Simulation summary

When YNi2In (Pmma) is calculated with revTPSS, the cell volume per atom is 17.2 Å³ per atom.

We ran rigid-ion Morse (force field) on BaSr2O3 (Immm) (ordered, space group Immm) and found that its cell volume per atom is 18.3 Å³ per atom.

When Ti2Fe2Rh2GaAl (P-4m2) is calculated with DFT-PBEsol, the cell volume per atom is 12.8 Å³ per atom.

In the lab, CaSi2B2O8 (Pnma) shows a volume of 10.45 Å³/atom (298 K, diffraction). When danburite (CaSi2B2O8) is calculated with revPBE, the cell volume per atom is 11.1 Å³ per atom.

When CrGePO (P4/nmm) is calculated with DFT-r2SCAN, the cell volume per atom is 17.3 Å³ per atom.

In experiments on unstrained Na2SeO4 (Fddd), the volume is 13.94 Å³/atom (diffraction). We ran PET-OMat-S (machine-learned potential) on Na2SeO4 (Cmcm) (+1.5% uniaxial strain along [010]) and found that its cell volume per atom is 14.7 Å³ per atom.

Measurements on unstrained Ca3GeO (Pm-3m) find a volume of 21.14 Å³/atom (diffraction). We ran DFT-PBEsol on cubic inverse perovskite Ca3GeO ((001) in-plane biaxial strain of +1%) and found that its cell volume per atom is 20.8 Å³ per atom.

When TiCo (Pm-3m) ([111] axis strained uniaxially by -2.4%) is calculated with BEEF-vdW, the cell volume per atom is 13.2 Å³ per atom.

We ran DFT-r2SCAN on AuRhS2 (R-3m) and found that its cell volume per atom is 19.0 Å³ per atom.

When LaMg3P3 (R-3) is calculated with DFT-r2SCAN, the cell volume per atom is 23.9 Å³ per atom.

In the lab, unstrained SnS (Pnma) shows a volume of 24.54 Å³/atom (diffraction). We ran DFT-r2SCAN on α-SnS (Pnma) (-2.4% biaxial strain in the (010) plane) and found that its cell volume per atom is 24.7 Å³ per atom.

When Fe3Ni3Pd2 (Pmmm) is calculated with DFT-r2SCAN, the cell volume per atom is 12.3 Å³ per atom.

When RhAuGa3 (C2/m) is calculated with PET-MAD-S 1.6 (machine-learned potential) (remark: doubtful), the cell volume per atom is 16.6 Å³ per atom.

We ran r²SCAN+U on Y2CrSbO7 (Imma) and found that its cell volume per atom is 12.0 Å³ per atom.

When BeCd2S2Se (Imm2) is calculated with DFT-r2SCAN, the cell volume per atom is 22.3 Å³ per atom.

We ran HSE06+D3 on Zn2Al2Se5 (P-3m1) and found that its cell volume per atom is 22.4 Å³ per atom.

In the lab, CdF2 (Fm-3m) shows a volume of 13.03 Å³/atom (diffraction). We ran DFT-r2SCAN on CdF2 (P42/mnm) and found that its cell volume per atom is 15.3 Å³ per atom.

In experiments on unstrained HfO2 (P21/c), the volume is 11.53 Å³/atom (diffraction). When ferroelectric orthorhombic HfO2 ([010] axis strained uniaxially by -3%) is calculated with DFT-PBEsol, the cell volume per atom is 10.7 Å³ per atom.

When Cs2NaAsCl6 (Fm-3m) is calculated with r²SCAN+rVV10, the cell volume per atom is 28.3 Å³ per atom.

We ran r²SCAN+rVV10 on NaAgSnSe3 (P21/m) and found that its cell volume per atom is 24.9 Å³ per atom.

We ran r²SCAN+rVV10 on Bi2IrSe5 (C2/m) and found that its cell volume per atom is 25.9 Å³ per atom.

When Ba2CaNi3F12 (R-3m) is calculated with r²SCAN+U, the cell volume per atom is 14.0 Å³ per atom.

When SrAu2In5 (C2/m) is calculated with DFT-HSE06, the cell volume per atom is 24.9 Å³ per atom.

When PaIrAl (P-62m) is calculated with DFT-r2SCAN, the cell volume per atom is 19.2 Å³ per atom.